Simulation summary

DFT-r2SCAN predicts that Ti₂Ni₃Be (P6₃/mmc) has a D_calc of 6.58 g cm⁻³, an E_coh of 4.93 eV/atom and a DOS at the Fermi level of 0.97 per eV per atom. RPBE gives ordered Mg₀.₅Zn₀.₅O (P3m1) (+1.5% (0001) biaxial strain) a theoretical E_gap of 1.9 eV. Experimentally, Mg0.5Zn0.5O (alloy, P63mc) has a band gap of 4.5 eV (film). PBEsol, Reuss's bound at 300 K predicts that Bf-titanium monoboride has a PBEsol Reuss bulk modulus K_R at 300 K of 210 GPa. DFT-HSE06 gives TlPbF₃ (R3c) a volume per atom of 21 A^3/atom. DFT-r2SCAN predicts that TiTc₂Sb (Fm3̄m) has a volume per atom of 16 A^3/atom. DFT-PBEsol gives NaMgSb (P4/nmm) a unit-cell parameter a of 4.608 Å, a unit-cell parameter c of 7.636 Å, a D_calc of 3.462 g cm⁻³, a mean nearest-neighbour (NN) spacing of 2.981 Å and an average distance d_avg from Na to the 13 nearest atoms of 3.596 Å. Experimentally, it has a = 4.653 Å. DFT-r2SCAN gives Pd9Al16 (Fm-3m) a formation energy from the elements of -0.7 eV/atom. VASP (PBEsol with hybrid band edges) predicts that InSe–GaSe mixed crystal with 20% GaSe and Cd impurities at a density of 10^16.7 cm⁻³ (growth conditions: 325 °C, anion share 1) (remark: in holes, at the solubility limit) has a log₁₀(doping limit/cm⁻³) of 14.85.